Calculated properties

We ran PBE on WV2 (space group Fd-3m) and found that its density of states within about 0.2 eV of the Fermi level is 0.554 states/eV per atom.
We ran PBEsol on zinc-blende SiGe ((001)-plane biaxial strain: -1%) and found that its hole mass (harmonic mean over directions) is 0.149 m_e, its shear modulus (Hill average) is 57.90 GPa, its Young's modulus (Hill average) is 141.8 GPa, its energy relative to the unstrained cell is 2.069 meV/atom and its mean in-plane stress, positive in tension is -1.531 GPa.
When NaCl-type barium monotelluride ((001)-plane biaxial strain: -2%) is calculated with WC, the calculated smallest direct gap is 1.621 eV.
When GaAl2PAs2 (space group I-4m2) is calculated with PET-OMAD-S (machine-learned potential), the lowest optical phonon at the zone centre (negative if imaginary) is 75.97 cm⁻¹, the mean lattice thermal conductivity at 300 K is 26.16 W/(m K), the lattice thermal conductivity across the c axis at 300 K is 29.67 W/(m K) and the mean lattice thermal conductivity at 300 K with a single isotope of each element is 26.50 W/(m K).
When Ti2Si3C5 (space group P3m1) is calculated with PBE, the mean electron mass is 0.83 electron masses.
When LaCu (space group Pm-3m) is calculated with r2SCAN, the density is 6.92 g/cm³, the energy above competing phases is 52 meV/atom, the cohesive energy is 4.02 eV/atom and the states at Fermi level is 0.68 per eV per atom.
When KTaO3 (potassium tantalum oxide) (space group Pm-3m) is calculated with PBE, the volume is 13.1 Å³ per atom. In the lab, KTaO3 (Pm-3m) shows a volume of 12.69 Å³/atom (298 K, diffraction).
When Ca2MgN2 (space group Cmc21) is calculated with r2SCAN+rVV10, the static permittivity is 17.3.
When Ti2CGe MAX phase (space group P63/mmc) (+1% biaxial strain in the (0001) plane) is calculated with PBE, the density of states within about 0.2 eV of the Fermi level is 0.400 states/eV per atom.
When rhombohedral lanthanum aluminum oxide (space group R-3c) is calculated with mBJ, the hole mass (harmonic mean over directions) is 1.832 m_e.
When Si6Ge5Sn (space group P3m1) is calculated with MS2, the hole mass (harmonic mean over directions) is 0.206 m_e.
We ran PBE+U on GdNi2Ga3 (space group Cmcm) and found that its volume is 16.3 Å³ per atom.
When D022 titanium trialuminide (space group I4/mmm) (-1% strain applied along the [110] axis) is calculated with EAM (force field) (remark: doubtful: it relaxed to a cell whose proportions differ from the given one's by over 8%), the volume is 16.6 Å³ per atom.
We ran MACE-MPA-0 (machine-learned potential) on cristobalite-type BPO4 (space group I-4) (+1% biaxial strain in the (110) plane) and found that its volume is 11.3 Å³ per atom. As measured, unstrained BPO4 (I-4) has a volume of 10.38 Å³/atom (diffraction).
We ran r2SCAN+rVV10 on Al2TeSe2 (space group I41md) and found that its density is 4.00 g/cm³, its energy above competing phases is -18 meV/atom and its cohesive energy is 3.93 eV/atom.
We ran PBEsol on AgInSeS (space group I212121) (in the AgGaSeS lattice) (remark: doubtful: the gap is so narrow that the bands may be inverted) and found that its hole mass (harmonic mean over directions) is 0.129 m_e.
When InGaSe2 (space group P-3m1) is calculated with HSE03, the calculated band gap is 1.15 eV.
When NaCoC4O4 (space group P-43m) is calculated with r2SCAN, the volume is 21.1 Å³ per atom. In experiments on NaCoC4O4 (Pbcm), the volume is 17.49 Å³/atom (diffraction).
We ran HSE (25% exact exchange in Si, 33% in Ge) defect energies with mass action on a crystal of silicon grown at 1160 °C with indium impurities at a density of 10^17.25 cm⁻³ (remark: an upper limit) and found that its log10 of the compensating charge per cm³ is 12.
We ran r2SCAN on Li2AuGe (space group F-43m) and found that its density is 7.99 g/cm³, its energy above competing phases is -42 meV/atom, its cohesive energy is 3.11 eV/atom and its states at Fermi level is 0.25 per eV per atom.
We ran PBEsol on antifluorite dilithium selenide and found that its hole mass (harmonic mean over directions) is 0.557 m_e, its shear modulus (Hill average) is 26.89 GPa, its Young's modulus (Hill average) is 64.28 GPa, its elastic constant C11 is 68.28 GPa and its elastic constant C12 is 18.57 GPa.
When RbTl4F5 (space group I4/m) is calculated with HSEsol, the energy of formation is -1.85 eV per atom.
We ran r2SCAN on P4O9 (space group Pm) and found that its net moment is 0.00 μB per atom.
When NaLiMgS2 (space group P3m1) is calculated with r2SCANh, the volume is 19.4 Å³ per atom.